Calculations on valence-band holes in α-Li7N4V with r2SCAN + spin-orbit coupling yield a Seebeck coefficient at 300 K (doping 1e+18 per cm³) of 532 μV/K, a Seebeck coefficient at 300 K (doping 1e+19 per cm³) of 336 μV/K, a Seebeck coefficient at 300 K (doping 1e+20 per cm³) of 154 μV/K and a Seebeck coefficient at 300 K (doping 1e+21 per cm³) of 43 μV/K.
With r2SCAN meta-GGA, we obtain for intermetallic VW2Al8 in C2/m a nearest neighbours (W–Al) of 2.60 Å, a nearest neighbours (V–Al) of 2.61 Å and a nearest neighbours (Al–Al) of 2.64 Å.
Calculations on an AgAlSe2(103) (I-42d)/CuInSe2(103) (I-42d) junction, lattice match 2 with HSE06 hybrid DFT (remark: not checked against measurements) yield a valence offset (film less substrate) of -0.66 eV and a conduction offset (film less substrate) of 0.91 eV.
Calculations on KPbPtBr6 in P1 with r2SCAN+rVV10 shifted to the HSE06 gap yield a refractive index at 589 nm (nearly perpendicular to the bc plane) of 2.38, a refractive index at 589 nm (at 4° from b) of 2.45 and a refractive index at 589 nm (nearly perpendicular to the ab plane) of 2.55.
With r2SCAN meta-GGA, we obtain for intermetallic Ni4Pd4Pt in I4/mmm a volume of 13.2 Å³/atom.
Calculations on P on N's site in gamma-Si3N4 in Fd-3m (in the growth that favours it most) with r2SCAN with HSE06 band edges (remark: further charges may be stable) yield a formation energy with Fermi level at valence band top (charge -2) of 14.28 eV.
With r2SCAN meta-GGA, we obtain for O5PoSrZn in C2/c a quadrupole coupling size (Zn) of 8.47 MHz, a highest NQR line (Zn) of 2.52 MHz, a field gradient Vzz (Po) of 27.1 ×10²¹ V/m² and a field gradient's asymmetry (Po) of 0.40.
With DFT (PBEsol), we obtain for scheelite-type BaMoO4 a mean linear thermal expansion at 300 K in the full quasi-harmonic approximation by PBEsol of 13.3 10⁻⁶/K and a share of the positive part of the expansion at 300 K that modes with a negative Grüneisen parameter cancel, by PBEsol of 2 %. Measurements on BaMoO4 (I41/a) find a linear thermal expansion coefficient of 8.53 10⁻⁶/K (powder, 298 to 1273 K, high-temperature X-ray diffraction).